We ran DFT-PBEsol on In6AlAs6P in R3m (-3% biaxial strain in the (0001) plane) and found that its average volume per atom is 25.9 Å³/atom.
When Ge1 Hg1 K2 Te4 in I4̄2m is calculated with DFT (r2SCAN), the average volume per atom is 34.0 Å³/atom.
When Cs2TeO4 in I4/mmm is calculated with DFT-PBEsol, the average volume per atom is 18.0 Å³/atom.
When C₂H₈N₄O₆Zn in P1̄ is calculated with r2SCAN+rVV10, the average volume per atom is 9.1 Å³/atom. Experimentally, it has a volume of 9.72 Å³/atom (293 K, diffraction).
When CdHfF6 in P4/mmm (-0.75% biaxial strain in the (001) plane) is calculated with DFT (LDA), the average volume per atom is 18.3 Å³/atom.
When Ge4 Pb3 Si1 in Pmm2 is calculated with DFT-PBEsol, the average volume per atom is 28.6 Å³/atom.
We ran HSE12s on dicobalt boride (Co₂B) in I4/mcm (ε_[110] = -0.5%, uniaxial) (remark: doubtful: it relaxed to a cell whose proportions differ from the given one's by over 8%) and found that its average volume per atom is 9.8 Å³/atom. Experimentally, unstrained Co2B (I4/mcm) has a volume of 8.85 Å³/atom (diffraction).
When La₅Ag₂Bi intermetallic in I4/mcm is calculated with DFT (r2SCAN), the average volume per atom is 31.9 Å³/atom.
When HfPd₈Ga₂ intermetallic in C2/m is calculated with DFT (r2SCAN), the average volume per atom is 15.2 Å³/atom.
We ran r2SCAN+rVV10 on Br1 Cl6 K1 Tc1 in C2 and found that its average volume per atom is 30.0 Å³/atom.
When vanadium digermanide (VGe₂) in I4/mmm is calculated with HISS, the average volume per atom is 14.0 Å³/atom.
We ran r2SCAN+U+rVV10 on MgMn₅Br₁₂ (magnesium manganese bromide) in C2/m and found that its average volume per atom is 26.9 Å³/atom.
When TiMoRh3Co3 in P-4m2 is calculated with SevenNet-0 (machine-learned potential), the average volume per atom is 13.2 Å³/atom.
We ran r2SCAN+rVV10 on tritin octafluoride (Sn₃F₈) in P2₁/c and found that its average volume per atom is 15.0 Å³/atom.
We ran DFT (r2SCAN) on Ni₅AgZn₆ intermetallic in Cmmm and found that its average volume per atom is 12.2 Å³/atom.
We ran DFT (r2SCAN) on Ir₂Co₅NiGe₄ (iridium cobalt nickel germanide) in Fmm2 (remark: doubtful) and found that its average volume per atom is 12.9 Å³/atom.
We ran r2SCAN+rVV10 on CrZn₃P₄ (chromium zinc phosphide) in P1̄ and found that its average volume per atom is 16.7 Å³/atom.
We ran r2SCAN+rVV10 on C12H24CuN10O8 in P-1 and found that its average volume per atom is 8.8 Å³/atom.
We ran r2SCAN+rVV10 on orthorhombic dinickel silicide and found that its average volume per atom is 10.6 Å³/atom. In the lab, it shows a volume of 10.92 Å³/atom (diffraction).
When wurtzite ZnS in P63mc (+2.4% uniaxial strain along [11-20]) is calculated with Stillinger-Weber (force field), the average volume per atom is 19.9 Å³/atom. In the lab, unstrained ZnS (P63mc) shows a volume of 19.81 Å³/atom (diffraction).
We ran DFT (r2SCAN) on Cd₅Cu intermetallic in Pmmm and found that its average volume per atom is 19.8 Å³/atom.
We ran DFT (r2SCAN) on gallium orthoarsenate (GaAsO₄) in Cmmm and found that its average volume per atom is 9.5 Å³/atom. Measurements on GaAsO4 (P3121) find a volume of 13.61 Å³/atom (173 K, diffraction).
When LaCu₄Si₂ (lanthanum copper silicide) in P2/m is calculated with DFT-PBEsol, the average volume per atom is 15.3 Å³/atom.
When B3AlP3As in Amm2 (at 3 GPa) is calculated with rSCAN, the average volume per atom is 14.0 Å³/atom.
When Ag₂InSnSb₂ (silver indium tin antimonide) in R3m (ε_[0001] = -0.75%, uniaxial) is calculated with DFT-PBEsol, the average volume per atom is 25.0 Å³/atom.
We ran SCAN on C3 Si2 in I4̄m2 and found that its average volume per atom is 9.4 Å³/atom.
We ran PET-OMAD-S (machine-learned potential) on CsLiS (cesium lithium sulfide) in P6̄m2 and found that its average volume per atom is 26.2 Å³/atom.
When a substitutionally disordered alloy of V₀.₂₅Cr₀.₇₅O₂ in Pmma is calculated with r2SCAN+U (remark: The cell didn't keep the structure that is given, since the atoms of one kind of site moved 0.10 Å together, so its values are those of a distorted form), the average volume per atom is 9.6 Å³/atom.
When Ga2O3 in Pnma is calculated with DFT-PBEsol, the average volume per atom is 11.8 Å³/atom. Measurements on Ga2O3 (C2/m) find a volume of 10.44 Å³/atom (273 K, diffraction).
When LiCo₆Ni₄ intermetallic in P3̄m1 is calculated with DFT (r2SCAN), the average volume per atom is 10.7 Å³/atom.
When HfPd₆Cu₅ intermetallic in Cmmm is calculated with DFT (r2SCAN), the average volume per atom is 13.9 Å³/atom.
We ran DFT (r2SCAN) on CaAu4Ga2 in I4/mmm and found that its average volume per atom is 18.6 Å³/atom.